Calculated properties

Na3Sr3Zn3BiAs2 in Imm2 / r²SCAN+D4 (remark: doubtful) / hole mass (harmonic mean over directions): 0.226 m_e
Na3P3O6N3H3·H2O in C2, electrons / HSE06+SOC / Seebeck coefficient at 900 K (doping 1e+18 per cm³): -554 μV/K / Seebeck coefficient at 900 K (doping 1e+19 per cm³): -357 μV/K / Seebeck coefficient at 900 K (doping 1e+20 per cm³): -172 μV/K
TaNbWRu in F-43m / DFT (r2SCAN) / absorption of a small sphere in water (400 to 700 nm): 8.3 μm²/μm³ / absorption of a small sphere in water (700 to 1350 nm): 2.2 μm²/μm³
Cu2InSeS2 in Cc / DFT (r2SCAN) / plasma frequency: 2.65 eV / rms Fermi velocity: 3.41 ×10⁵ m/s / resistivity times mean free path: 25.5 ×10⁻¹⁶ Ω m² / lowest plasma frequency: 2.37 eV / highest plasma frequency: 3.03 eV / resistivity times mean free path along best axis: 19.4 ×10⁻¹⁶ Ω m²
AgZnPO4 in I-4, +1.6% biaxial strain in the (001) plane / revM06 / volume: 14.3 Å³ per atom [experimental value: unstrained AgZnPO4 (P21/c): volume 14.08 Å³/atom (296 K, diffraction)]
Ca3NP in P6_3/mmc / r²SCAN+rVV10 / volume: 20.9 Å³ per atom [experimental value: Ca3NP (Pm-3m): volume 21.16 Å³/atom (diffraction)]
R-3m SnSb2Te4(0001) on I-42d CuAlTe2(110) / r²SCAN+rVV10 / work of separation: 0.169 J/m² / shortest distance across: 2.80 Å / interface dipole: -0.638 eV
HfZr2Se3Te3 in Cm, ultrathin sheet, 1L / rVV10 / cleavage energy: 0.39 J/m²
SnS in P-1, 300 K / r²SCAN+rVV10 / median speed (heat carriers along the best direction): 1.2 km/s / median lifetime (heat carriers along the best direction): 4.0 ps
HfZr2NiPd3As4 in Pm / DFT (r2SCAN) / plasma frequency: 1.02 eV / rms Fermi velocity: 2.72 ×10⁵ m/s / resistivity times mean free path: 138 ×10⁻¹⁶ Ω m² / lowest plasma frequency: 0.78 eV / highest plasma frequency: 1.12 eV / resistivity times mean free path along best axis: 100 ×10⁻¹⁶ Ω m²
Tl2HgUS4 in P2/m / DFT (r2SCAN) / r2SCAN gap without the coupling: 0.59 eV
Sr2NiRh4Sn3 in P-4m2, 119Sn Mössbauer resonance / DFT (r2SCAN) / mean isomer shift against CaSnO3 or SnO2: 1.74 mm/s